Computed values

Task: estimate the r2SCAN+D3(BJ) result for WSCl4 (P-1) (at 0.5 GPa).
Answer: unit-cell parameter a 5.988 Å, b-axis length 6.821 Å, c-axis lattice parameter 8.100 Å, mass per unit volume 3.973 g/cm3, mean distance to the closest neighbouring atom 2.227 Å and d<sub>min</sub>(S–first shell) 2.082 Å
In the lab, WSCl4 (P-1) shows a = 6.092 Å (single crystal, single-crystal X-ray diffraction, on the paper's own axes). In the lab, WSCl4 (P-1) at ambient pressure shows a density of 3.76 g/cm³ (single crystal, X-ray density, X-ray diffraction).

Q: What does r2SCAN give for Rb<sub>2</sub>K<sub>2</sub>SeS (Pmn2<sub>1</sub>, #31) (+1% (010) biaxial strain)?
A: The unit-cell parameter a is 5.141 Å, the b-axis length is 8.320 Å, the c-axis lattice parameter is 9.730 Å, the mass per unit volume is 2.874 g/cm3, the mean distance to the closest neighbouring atom is 3.276 Å and the d<sub>min</sub>(K–first shell) is 3.165 Å.